{"formula": "amorphous La2O3", "case": "Fe on La's site", "xc": "HSE06", "remark": "this method missed its lab check; a learned potential made the glass", "standard deviation over sites of the vertical level above valence band (charge +1 to 0) [eV]": 0.21, "standard deviation over sites of the vertical level above valence band (charge 0 to -1) [eV]": 0.16, "standard deviation over sites of the vertical level above valence band (charge -1 to 0) [eV]": 0.39, "standard deviation over sites of the vertical level above valence band (charge -2 to -1) [eV]": 0.13}
{"formula": "AlPt₂Y₃Mg₃", "sg": "P6̄2m", "case": "(101̄0)-oriented surface, thickness t = 19.3 Å", "xc": "rVV10", "remark": "doubtful", "density of states within about 0.2 eV of the Fermi level [states/eV per atom]": 0.752}
{"formula": "strontium hexaferrite (Fe₁₂SrO₁₉)", "expt.": "saturation moment per atom = 0.644 μB (magnetoplumbite)", "xc": "LDA", "magnetic moment [μB per atom]": 0.02}
{"formula": "SrEu(CN2)Cl2", "sg": "Cm", "xc": "r²SCAN", "electron effective mass [electron masses]": 0.63}
{"formula": "Pt5Cu", "sg": "C2/m", "xc": "r²SCAN", "electrons per atom (filled shells, Pt 5d)": 9.0, "band centre from the Fermi level (filled shells, Pt 5d) [eV]": -3.41, "electrons per atom (filled shells, Cu 3d)": 9.7, "band centre from the Fermi level (filled shells, Cu 3d) [eV]": -2.18}
{"formula": "C8H12NNaO10", "sg": "P-1", "xc": "r2SCAN+rVV10", "elastic constant (C11) [GPa]": 32.0, "elastic constant (C12) [GPa]": 19.2, "elastic constant (C13) [GPa]": 7.2, "elastic constant (C22) [GPa]": 40.4, "elastic constant (C23) [GPa]": 17.6, "elastic constant (C33) [GPa]": 39.2}
{"formula": "P", "sg": "R3̄m", "expt.": "P (Cmce): volume = 19.03 Å³/atom (293 K, diffraction)", "xc": "PET-OMat-S+D3(BJ) (machine-learned potential)", "volume [Å³ per atom]": 22.2}
{"formula": "příbramite (CuSbSe₂)", "sg": "Pnma", "case": "n-type carriers", "xc": "HSE06 with spin–orbit coupling", "Seebeck coefficient at 300 K (doping 1e+18 per cm³) [μV/K]": -571, "Seebeck coefficient at 300 K (doping 1e+19 per cm³) [μV/K]": -375, "Seebeck coefficient at 300 K (doping 1e+20 per cm³) [μV/K]": -193, "Seebeck coefficient at 300 K (doping 1e+21 per cm³) [μV/K]": -65}
{"formula": "Ga2Sb2C4N2H16Se7", "sg": "C2/c", "xc": "the Bethe-Salpeter equation (on r2SCAN's bands)", "binding energy of the lowest singlet exciton by the Bethe-Salpeter equation [eV]": 0.449, "height of the first bright exciton above the lowest singlet [meV]": 14, "separation of the lowest singlet from the first that isn't dark [meV]": 14, "total oscillator strength of the first bright exciton [per nm³]": 0.16, "best-polarised oscillator strength of the first bright exciton [per nm³]": 0.5, "height of the lowest singlet exciton above the lowest triplet [meV]": 184.7}
{"formula": "CoCuCa₂N₂", "sg": "Pmmm", "xc": "r²SCAN", "energy above hull [meV/atom]": 6, "cohesive energy [eV/atom]": 4.41, "density [g/cm³]": 4.25}
{"formula": "amorphous (HfO₂)₀.₄₆(SiO₂)₀.₃₉₁(Al₂O₃)₀.₁₄₉", "xc": "r2SCAN+rVV10", "remark": "a learned potential made the glass; this method failed its lab check; its conductivities tend to be low", "Allen-Feldman thermal conductivity at 300 K [W/(m K)]": 0.725, "thermal diffusivity at 300 K [mm²/s]": 0.328}
{"formula": "In₅Ba₂P₅", "sg": "Pnma", "case": "(001)-oriented surface, P termination above In, from the bulk band edges", "xc": "r2SCAN+rVV10", "surface ionization energy [eV]": 4.62}
{"formula": "SnPt₂Co₂U", "sg": "Imm2", "case": "superlattice with 1/1 periodicity", "xc": "LDA", "magnetic moment [μB per atom]": 0.06}
{"formula": "FeSr₂O₃", "sg": "Immm", "xc": "r2SCAN+U shifted to the HSE06 gap", "computed onset above band gap [eV]": 0.64, "onset of direct absorption at 10 per μm [eV]": 3.21, "direct absorption at 589 nm [per μm]": 0.00, "efficiency of an ideal solar cell 0.5 μm thick by direct absorption [%]": 3.6}
{"formula": "SnAc₆PbRb₂Te₆", "sg": "Fm3̄m", "xc": "r2SCAN+rVV10", "magnetic moment [μB per atom]": 0.00}
{"formula": "TiCrCuS₄", "sg": "Pnma", "expt.": "TiCrCuS4 (spinel, Fd-3m): density = 3.93 g/cm³ (X-ray density)", "xc": "r²SCAN", "energy above hull [meV/atom]": 59, "cohesive energy [eV/atom]": 4.50, "density [g/cm³]": 4.00}
{"formula": "Sc2InN", "sg": "Cmcm", "xc": "r²SCAN", "mean Bader charge (Sc) [e]": 1.51, "mean Bader charge (In) [e]": -0.99, "mean Bader charge (N) [e]": -2.04}
{"formula": "LaCuS3", "sg": "R-3c", "xc": "PBEsol+DMFT", "largest lasting moment of a d shell in the paramagnet [μB]": 0.010, "largest instantaneous moment of a d shell [μB]": 0.378, "mass enhancement of the quasiparticles": 1.001}
{"formula": "Mg4NiCu2", "sg": "R-3m", "xc": "r²SCAN", "electrons per atom (filled shells, Ni 3d)": 9.1, "band centre from the Fermi level (filled shells, Ni 3d) [eV]": -1.45, "electrons per atom (filled shells, Cu 3d)": 9.9, "band centre from the Fermi level (filled shells, Cu 3d) [eV]": -3.19}
{"formula": "Ti3Fe3Ge2Si", "sg": "P-62m", "xc": "r²SCAN", "largest spin moment within a sphere [μB]": 2.12}
{"formula": "IrCd₁₆Hg₁₅O₁₆Se₁₆", "sg": "P1", "xc": "r²SCAN", "bulk modulus [GPa]": 58}
{"formula": "GaMg₅La₆", "sg": "Cmmm", "case": "(100)-oriented surface, GaMg5La6 termination above GaMg5La6", "xc": "r²SCAN", "surface energy [J/m²]": 0.83}
{"formula": "Ni₃Pt₂Pd₃", "sg": "R3m", "xc": "PET-OMat-S (machine-learned potential)", "shear modulus (Hill average) [GPa]": 70.15, "Young's modulus (Hill average) [GPa]": 187.5, "elastic constant C11 [GPa]": 303.6, "elastic constant C12 [GPa]": 148.0, "elastic constant C13 [GPa]": 125.3, "elastic constant C33 [GPa]": 319.2}
{"formula": "FeH₃C₄PO₄", "sg": "Cc", "xc": "r2SCAN+rVV10", "nearest neighbours (C–O) [Å]": 1.15, "nearest neighbours (H–P) [Å]": 1.40, "nearest neighbours (Fe–C) [Å]": 1.76}